Formula & Symmetry & System & Functional & Theoretical band gap [eV] & measured \\
\hline
matlockite-type bismuth oxyiodide & - & - & HSE06+D3 & 2.43 & band gap = 1.9 eV (tetragonal, powder, UV-vis diffuse reflectance) \\
TaBrCl$_{4}$ & #2 & - & hybrid DFT (HSE06) & 3.56 & - \\
NaLiHSiB3O8 & P21/c & - & hybrid DFT (HSE06) & 7.22 & - \\
RbEuBi & P4/nmm & - & hybrid DFT (HSE06) & 1.22 & - \\
CaSiP2O8 & C2/c & - & RS-DDH & 9.43 & - \\
Li2CrCl4 & C2/m & - & hybrid DFT (HSE06) & 3.27 & - \\
UY$_2$Tl$_2$S$_6$ & No. 12 & - & hybrid DFT (HSE06) & 2.53 & - \\
rubidium strontium magnesium antimonide Rb$_{2}$SrMgSb$_{2}$ & #115 & - & DFT (r2SCAN) & 1.42 & - \\
calcium tin oxide Ca$_{6}$SnO$_{8}$ & #225 & - & GW (G₀W₀@r2SCAN) & 5.69 & - \\
Ta$_{3}$Nb$_{2}$CN$_{4}$ & #187 & - & hybrid DFT (HSE06) & 0.00 & - \\
magnesium calcium iodide Mg$_{2}$CaI$_{6}$ & #12 & - & SCAN0 & 5.60 & - \\
ZnPt$_6$La$_2$B & No. 166 & - & DFT (r2SCAN) & 0.00 & - \\
Ni0.25Mn0.75WO4 & P2/c & random alloy & hybrid DFT (HSE06) & 3.20 & - \\
Ba2AlSbO6 & Fm-3m & on the lattice of Sr2AlSbO6 & PBE0@PBE & 4.81 & - \\
LaZn$_{2}$PN$_{4}$ & #121 & - & hybrid DFT (HSE06) & 3.19 & - \\
Ca$_{4}$AgAuCu$_{8}$As$_{6}$ & #121 & - & hybrid DFT (HSE06) & 0.00 & - \\